Laboratory data

SrAu2Si2 (ThCr2Si2 type, I4/mmm, 10 atoms per cell, single crystal, X-ray diffraction) | experimental | volume of the conventional unit cell 193.6 Å³
GdCo12B6 (SrNi12B6 type, R-3m, hexagonal axes, Z = 3, 200 K) | experimental | volume of the conventional unit cell 574.4 Å³
Zn8P12N24Te2 (cubic, I-43m, 46 atoms per cell) | experimental | volume of the conventional unit cell 571 Å³
BaCeO3 (Pnma, Z = 4, diffraction) | experimental | volume of the conventional unit cell 338.4 Å³
KBr (NaCl type, Fm-3m, Z = 4, 298 K) | experimental | volume of the conventional unit cell 287.5 Å³
V2Ga5 (P4/mbm, Z = 2, powder X-ray diffraction) | experimental | volume of the conventional unit cell 216.2 Å³
Ca(FeSb3)4 (Im-3, Z = 2, polycrystal, powder X-ray diffraction) | experimental | volume of the conventional unit cell 768.3 Å³
MnBiS2Cl (Pnma, 20 atoms per cell, diffraction) | experimental | volume of the conventional unit cell 453.7 Å³
CdTe (wurtzite, P63mc, 4 atoms per cell) | experimental | volume of the conventional unit cell 137.4 Å³
Al2Er3 (P42/mnm, Z = 4) | experimental | volume of the conventional unit cell 496.3 Å³
MnZrF6 (ordered ReO3 type, cubic, Fm-3m, Z = 4, 298 K) | experimental | volume of the conventional unit cell 543.7 Å³
Co2NbGa (Cu2MnAl type, Fm-3m, Z = 4) | experimental | volume of the conventional unit cell 211.1 Å³